Calculated properties

## SrZrF₆ (strontium hexafluorozirconate) in Fm3̄m
r²SCAN with spin–orbit coupling results
conduction-band spin-splitting coefficient α: 0.00 eV Å

## CuZnCr₄S₈ in F222
DFT-PBEsol results
cell length a: 9.777 Å
lattice parameter b: 9.777 Å
lattice parameter c: 9.778 Å

## Ca₂GeN₂ in P4₂/mbc
DFT-r2SCAN results
elastic constant C11: 168 GPa
elastic constant C12: 53.1 GPa
elastic constant C13: 44.3 GPa
elastic constant C33: 157 GPa
elastic constant C44: 60.5 GPa
elastic constant C66: 62.5 GPa

## RbMgPuCl₆ in P3̄1c
r²SCAN+rVV10 results
energy above the ground-state hull: 52 meV per atom
atomization energy per atom: 3.93 eV atom⁻¹
mass density: 3.35 g/cm3
energy of formation including the spin-orbit interaction: -2.335 eV atom⁻¹

## Mg₂Ga₂Se₅ in P3̄m1
HSE06 with spin–orbit coupling results
ni at 900 K: 1.4e+16 per cm³

## TlSbBr4 in C2/c
r²SCAN+rVV10 results
Sb–Br nearest-neighbor distance: 2.56 Å
Tl–Br nearest-neighbor distance: 3.33 Å

## Y₃Rh₉Sn₃P₂ in P6̄2m
DFT-r2SCAN results
elastic constant C11: 260 GPa
elastic constant C12: 101 GPa
elastic constant C13: 134 GPa
elastic constant C33: 260 GPa
elastic constant C44: 71.5 GPa

## a-Al₀.₆Si₀.₄O₁.₇/InAlAs₂ insulator-semiconductor interface
r²SCAN with hybrid band edges results
remark: a learned potential made the glass; this method failed its lab check
conduction band lineup (Al₀.₆Si₀.₄O₁.₇ measured from InAlAs₂): 2.585 eV
valence band lineup (InAlAs₂ measured from Al₀.₆Si₀.₄O₁.₇): 4.193 eV

## Pt₄NiGa in Cmmm
PET-OMat-S (machine-learned potential) results
bulk modulus B: 214 GPa

## LaMg₃Bi₃ in R3̄, Mg self-interstitial (Mgᵢ), in the growth limit that most favours this defect
r²SCAN+rVV10 with HSE06 band edges results
remark: further charges may be stable
midgap formation energy: 0.12 eV

## alpha-Al2O3 in R-3c, C on Al's site next to Ga on Al's site
PBE0 results
remark: C_Al–Ga_Al(-4) has rearranged away from the named sites; the host may rearrange around C_Al–Ga_Al(-4); C_Al–Ga_Al(-4) may not be converged; C_Al–Ga_Al(-5) can rearrange into a lower defect; C_Al–Ga_Al(-5) has rearranged away from the named sites; the host may rearrange around C_Al–Ga_Al(-5); some electrons of C_Al–Ga_Al(-5) may be the host's own; C_Al–Ga_Al(-5) may not be converged
(4−/5−) CTL above the VBM: 8.30 eV

## K₂TlPO₄ in Imm2, biaxially strained by +0.75% in the (001) plane
DFT-HSE06 results
calculated band gap Eg: 5.07 eV

## CdZnS₂ in Pna2₁, substitutional Ni impurity at the Zn site (Ni_Zn)
r²SCAN with HSE06 band edges results
(1+/0) CTL above the VBM: 0.56 eV
(1+/0) CTL below the CBM: 2.12 eV
(0/1−) CTL above the VBM: 2.32 eV
(0/1−) CTL below the CBM: 0.36 eV

## chalcopyrite silver indium ditelluride, at a pressure of 1.5 GPa
DFT-r2SCAN results
cell volume per atom: 33.0 Å³/atom
measured: AgInTe2 (I-42d) at ambient pressure: volume 33.02 Å³/atom (diffraction)

## CrNbF₆ in P1̄, at a temperature of 300 K
r²SCAN+U results
median phonon group velocity (heat-carrying modes, minimum-κ direction): 1.6 km/s
median phonon lifetime (heat-carrying modes, minimum-κ direction): 2.1 ps

## Sr₃Ir₂In₃ in Cmcm
DFT-r2SCAN results
elastic constant C44: 20.7 GPa
elastic constant C55: 17.5 GPa
elastic constant C66: 23.1 GPa

## BaCu₄As₂ in R3̄m
DFT-r2SCAN results
dω_max/dP: 2.3 cm-1/GPa
Gruneisen parameter of the highest phonon mode: 0.95
lowest mode gamma of vibrations at 50 cm-1 or higher: 0.95
B: 83 GPa

## Nb₄AlC₃(0001)/MgS(100)
r²SCAN+rVV10 results
remark: this method failed a lab check: work of separation
W_sep: 1.63 J/m2

## MgPdAuZn in F4̄3m
DFT-r2SCAN results
rigidity modulus: 26.5 GPa
Young's modulus of elasticity: 74.1 GPa
Poisson's ratio σ: 0.40
mass density: 10.5 g/cm3
bulk modulus B: 122 GPa
universal anisotropy: 13

## Y₂BiSbO₈ in Cmmm
DFT-r2SCAN results
number of electrons in occupied 4d states per Y atom: 1.1
VBM-referenced center of mass of the occupied Y 4d partial DOS: -2.58 eV
number of electrons in occupied 6s states per Bi atom: 1.0
VBM-referenced center of mass of the occupied Bi 6s partial DOS: -9.06 eV
number of electrons in occupied 6p states per Bi atom: 1.1
VBM-referenced center of mass of the occupied Bi 6p partial DOS: -4.12 eV

## 3R-LaCuO₂, substitutional N impurity at the O site (N_O)
r²SCAN with HSE06 band edges results
ZPL (e⁻ capture at q = 0): 2.16 eV

## Na₂CaHfSe₄ in P2/m
DFT-r2SCAN results
calculated minimum direct band gap: 1.20 eV
calculated band gap with SOC: 1.14 eV

## C₁₀H₁₀Br₂Cl₄CoN₂ in P1̄
r²SCAN+rVV10 results
avg. Bader charge (N): -1.35 e
avg. Bader charge (H): 0.22 e
avg. Bader charge (Co): 1.16 e
avg. Bader charge (C): 0.21 e
avg. Bader charge (Br): 0.00 e
avg. Bader charge (Cl): -0.69 e

## FeRhAu in Cmcm
r²SCAN with spin–orbit coupling results
MAE per unit volume: 1.06 MJ/m³
MCA energy: 0.29 meV per magnetic atom
μ₀H_K: 2.5 T
magnetic hardness parameter κ: 1.06
upper limit of the energy product: 236 kJ/m³
spin magnetisation: 1.09 T